| crystal | symmetry | system | theory | remark | result | experimental value |
|---|---|---|---|---|---|---|
| SnPS3 | - | Tl substituting for Sn in a sheet, 25% Tl | SCAN | - | calculated maximum gap around the Fermi energy 1.549 eV; calculated highest occupied to lowest unoccupied eigenvalue gap 0.234 eV | - |
| Sr2AlMoO6 (strontium aluminum molybdenum oxide) | I4/mmm | - | r²SCAN+U | - | valence-band hole effective mass within the ab plane 1.7 m0; effective mass of holes in the c direction 18 m0 | - |
| K4Au2BiSb (potassium gold bismuth antimonide) | Amm2 | 121Sb Mössbauer spectrum | r²SCAN+rVV10 | - | Sb Mössbauer isomer shift with respect to InSb 0.97 mm/s; Sb Mössbauer quadrupole coupling constant e²qQ 6.55 mm/s; antimony electric field gradient (V_zz) -15.0 ×10²¹ V/m²; η of the EFG at Sb 0.14 | - |
| NaCaVO4 | Cmcm | - | DFT-r2SCAN | - | atomic volume 13.8 Å^3/atom | volume 13.80 Å³/atom (diffraction) |
| NaH2I | P21/m | - | PBEsol+D3 | doubtful | hole conductivity effective mass (directional harmonic mean) 1.185 m0 | - |
| Sc2N | P63mc | - | DFT-r2SCAN | - | worst-axis resistivity scaling figure of merit ρ_0 × λ 886 ×10⁻¹⁶ Ω m² | - |
| YAgAu2 intermetallic | Pmmn | - | DFT-r2SCAN | - | real relative permittivity (n² − k²) at 633 nm -12; imaginary part of the dielectric constant at a wavelength of 633 nm 12 | - |
| Cs2LiCaI5 (cesium lithium calcium iodide) | Cmc21 | - | r²SCAN+rVV10 | - | mean Bader atomic volume of cesium 39.8 Å^3; mean Bader atomic volume of lithium 4.3 Å^3; mean Bader atomic volume of calcium 14.9 Å^3; mean Bader atomic volume of iodine 57.5 Å^3 | - |
| ZrNiCuAl | P63mc | - | DFT-HSE06 | - | electronic DOS in a window of about ±0.2 eV centered on the Fermi energy 0.467 states/eV per atom | - |
| L12 Pt3Ag | Pm-3m | +1% axial strain in the [110] direction | DFT-HSE06 | - | wavenumber of the lowest-lying optical phonon at the Brillouin zone centre (negative if imaginary) 122.1 1/cm | - |
| Ti2Ni2GaBi intermetallic | I-42d | - | DFT-r2SCAN | - | per-axis rms displacement of Ti atoms from equilibrium at 298 K 0.070 Å; per-axis rms displacement of Ni atoms from equilibrium at 298 K 0.069 Å; per-axis rms displacement of Ga atoms from equilibrium at 298 K 0.073 Å; per-axis rms displacement of Bi atoms from equilibrium at 298 K 0.065 Å | - |
| delafossite CuCoO2 | - | - | r²SCAN+U | - | elastic stiffness C11 309 GPa; elastic stiffness C12 95.9 GPa; elastic stiffness C13 137 GPa; elastic stiffness C33 579 GPa; elastic stiffness C44 39.6 GPa; elastic stiffness C14 -4.6 GPa | - |